Calculated properties

HSE06 gives MgBeZn2Te4 (P3m1, no. 156) an E_form of -0.64 eV/atom. r²SCAN+rVV10 predicts that NiAl(110) on top of monoclinic HfO2(10-1) (remark: this method failed a lab check: work of separation) has an ideal work of separation of 1.50 J m-2. r²SCAN+rVV10 predicts that CsTbS2 (R-3m, no. 166) has an E_form of -2.17 eV/atom. r²SCAN+rVV10 shifted to the HSE06 gap predicts that BaGa2Te2S2 (Cccm, no. 66) has a calculated onset–gap separation (E_onset − E_gap) of 0.63 eV, a photon energy at which the direct absorption coefficient reaches 10 μm⁻¹ of 2.86 eV, an absorption coefficient at 589 nm from direct transitions of 0.00 per μm and an ideal solar cell efficiency for a 0.5 μm thick absorber with direct absorption only of 5.7 %. r2SCAN predicts that Rh2Cm5O12 (C2/m, no. 12) has a total moment μ_tot of 32 μB per formula unit, a magnetization of 1.41 T and a degree of spin polarisation at the Fermi energy of 100 %. r²SCAN and r²SCAN+rVV10 predicts that CuI (P-3m1) has a low-frequency dielectric constant of 7.5. Measurements on CuI (F-43m) find a static permittivity of 6.5. r2SCAN gives Na3LiBe2F8 (P2_1/c, no. 14) a calculated energy gap of 8.17 eV. r2SCAN gives IrAuZn2 (Cmmm) a bare Drude plasma energy of 6.27 eV, a lowest unscreened intraband plasma energy over electric-field directions of 4.51 eV, a lowest bulk plasmon energy of 17.09 eV, a LSPR quality factor −ε′/ε″ (λ = 633 nm) of 0.17, a total solar absorptance of an opaque surface of 39 % and a visible light transmittance of a 10 nm film of 28 %. r²SCAN+rVV10 predicts that SrInAs (P3m1) has a VBM-referenced center of mass of the occupied As 4p partial DOS of -3.02 eV. r2SCAN predicts that Fe2Ni (Pnma, no. 62) has a modulus of rigidity (G) of 41.0 GPa, an elastic modulus (E) of 115 GPa, a Poisson ratio (ν) of 0.40, a density of 8.22 g/cm3, a B of 184 GPa and an A_U of 19. Experimentally, Fe2Ni (alloy, Fm-3m) has a bulk modulus of 101.6 GPa (298 K, adiabatic). r2SCAN gives Cd4Be3Si3O12S (P-43n, no. 218) a one-dimensional rms displacement of Cd atoms at 298 K of 0.091 Å, a one-dimensional rms displacement of Be atoms at 298 K of 0.080 Å, a one-dimensional rms displacement of Si atoms at 298 K of 0.068 Å, a one-dimensional rms displacement of O atoms at 298 K of 0.090 Å and a one-dimensional rms displacement of S atoms at 298 K of 0.091 Å. HSE06 gives ScAs5O14 (P2_1, no. 4) a calculated min. direct gap of 4.00 eV. r²SCAN+rVV10 gives WTeSe (P-6m2, no. 187) a vibrational contribution to the free energy at 50 K of 30 meV atom⁻¹, a vibrational contribution to the free energy at 100 K of 26 meV atom⁻¹, a vibrational contribution to the free energy at 200 K of 7 meV atom⁻¹, a vibrational contribution to the free energy at 298 K of -23 meV atom⁻¹, a vibrational contribution to the free energy at 600 K of -158 meV atom⁻¹ and a vibrational contribution to the free energy at 1000 K of -397 meV atom⁻¹. r2SCAN predicts that FeGeAsO (Pmc2_1, no. 26) has a mean Bader basin volume V_Bader of Fe of 12.6 Å3, a mean Bader basin volume V_Bader of Ge of 16.2 Å3, a mean Bader basin volume V_Bader of As of 25.8 Å3 and a mean Bader basin volume V_Bader of O of 12.8 Å3. r2SCAN predicts that Hf4SbN4Te (P2/m, no. 10) has an E_form of -1.54 eV/atom. r2SCAN gives a pair made of a Si-on-Al substitution and interstitial H (Si_Al–H_i) in cubic AlAs a (2+/0) CTL above the VBM of 0.30 eV.